DFT results

Formula  Symmetry  System  observed  Theory  Remark  Result
barium titanium selenide (BaTiSe<sub>3</sub>)  P6<sub>3</sub>/mmc, #194  -  -  HSE06 + spin-orbit coupling  -  undoped conductivity over relaxation time (a, 300 K) 2.5 ×10¹⁸ per Ω m s; undoped conductivity over relaxation time (a, 600 K) 6.7 ×10¹⁸ per Ω m s; undoped conductivity over relaxation time (a, 900 K) 11 ×10¹⁸ per Ω m s; undoped conductivity over relaxation time (c, 300 K) 5.3 ×10¹⁸ per Ω m s; undoped conductivity over relaxation time (c, 600 K) 15 ×10¹⁸ per Ω m s; undoped conductivity over relaxation time (c, 900 K) 29 ×10¹⁸ per Ω m s
Ba<sub>2</sub>AuGe<sub>3</sub>  P-6m2, #187  -  -  DFT-r2SCAN  -  unscreened plasma energy of free electrons 3.96 eV; least unscreened plasma energy over polarisations 1.31 eV; lowest plasmon 11.22 eV; plasmonic quality −ε1/ε2 at 633 nm 0.22; sunlight absorbed by an opaque piece 49 %; daylight through a 10 nm film 45 %
monoclinic copper niobate  -  -  -  DFT-r2SCAN  -  nearest neighbours (Nb–O) 1.81 Å; nearest neighbours (Cu–O) 1.92 Å
1T-hafnium diselenide  P-3m1, #164  -  smallest direct gap 2.02 eV (1T, reflectivity)  HLE17  -  calculated smallest direct gap 1.605 eV
Bi<sub>3</sub>AsTe<sub>6</sub>  R3m, #160  -  -  HSE06 + spin-orbit coupling  -  hole mass in the heaviest direction 0.33 m_e; hole density of states mass 0.63 m_e; effective density of valence states at 300 K 1.3e+19 per cm³
AlC<sub>3</sub>NS<sub>2</sub>Cl<sub>5</sub>  P-1, #2  -  volume 22.63 Å³/atom (293 K, diffraction)  r2SCAN+rVV10  -  volume 21.6 Å³/atom
Mg<sub>2</sub>TiTaN<sub>4</sub>  P2/m, #10  -  -  DFT-r2SCAN  -  absorption of a small sphere in water (400 to 700 nm) 4.4 μm²/μm³; absorption of a small sphere in water (700 to 1350 nm) 18 μm²/μm³
AlBiO<sub>4</sub>  Cmcm, #63  -  -  DFT-PBEsol  -  lowest optical phonon at the zone centre (negative if imaginary) -132.2 cm⁻¹
Hf<sub>3</sub>Rh<sub>2</sub>Pd<sub>2</sub>  C2/m, #12  -  -  DFT-r2SCAN  -  mean interband ε2 from 800 to 2500 nm 34
Tl<sub>2</sub>CaBr<sub>8</sub>  C2/m, #12  -  -  r2SCAN+rVV10 shifted to the HSE06 gap  -  refractive index at 589 nm (along b) 2.11; refractive index at 589 nm (perpendicular to the ab plane) 2.14; refractive index at 589 nm (along a) 2.26
SrCuScSe<sub>2</sub>S  Cmcm, #63  F atom occupying a S lattice site, growth conditions giving the lowest defect formation energy  -  r2SCAN with HSE06 band edges  further charges may be stable  formation energy with Fermi level at valence band top (charge +1) 0.70 eV; formation energy with Fermi level at valence band top (charge -1) 3.81 eV
Mn2Sc2O7  Fd-3m  -  -  DFT-r2SCAN  -  volume 10.0 Å³/atom